{"formula": "rhombohedral CrPdO2", "sg": "R-3m", "xc": "r2SCAN+rVV10", "site-resolved spin magnetic moment of Cr [μ_B]": 2.32, "experiment": "ordered moment = 2.2 μB (for Cr, at 2 K, by neutron diffraction, on a single crystal)"}
{"formula": "Cu3Au-type Pt3Cr", "xc": "BEEF-vdW", "site-resolved spin magnetic moment of Cr [μ_B]": 3.10, "site-resolved spin magnetic moment of Pt [μ_B]": 0.00, "experiment": "ordered moment = 2.22 μB (for Cr, 300 K, ordered alloy), ordered moment = 0.27 μB (Cu3Au (L1_2) type, for Pt, 298 K, antiparallel to Cr moment, neutron diffraction)"}
{"formula": "cubic IrCr3", "sg": "Pm-3n", "xc": "LAK", "site-resolved spin magnetic moment of Cr [μ_B]": 2.47}